Crystal, Space group, Case, Method, Average volume per atom [Å^3/atom], observed
GaAuMg2, P2_1/m, -, r²SCAN, 18.6, -
GaNi2Hf, Fm-3m, -, PET-OMAD-S (machine-learned potential), 13.5, volume 13.81 Å³/atom (diffraction)
TiHf3S4Se4, P-3m1, -, r2SCAN+D3(BJ), 22.9, -
zinc-blende GaSb, F-43m, -, PET-OMat-S (machine-learned potential), 30.0, -
La2Lu10Mg9Ga4Ge5Ta2O48, I-4, -, HSEsol, 11.6, -
Au2ScYSi2, P3m1, P = 8 GPa, GGA-PBEsol, 17.4, -
CdMg3Te4, P-43m, -1.5% strain applied along the [111] axis, PET-MAD-S 1.6 (machine-learned potential), 33.9, -
TaFe2Al5, I4/mmm, -, r²SCAN, 14.1, -
C6H8BrN3O2, P21/c, -, r2SCAN+rVV10, 9.8, "volume 10.66 Å³/atom (293 K, diffraction)"
La2Ru2GaSi, P4mm, -, HSE12s+SOC, 22.3, -
SnMg2SiP4, I-4, -, HSE06, 22.8, -
SnNpCl6, R-3, -, r2SCAN+rVV10, 28.9, -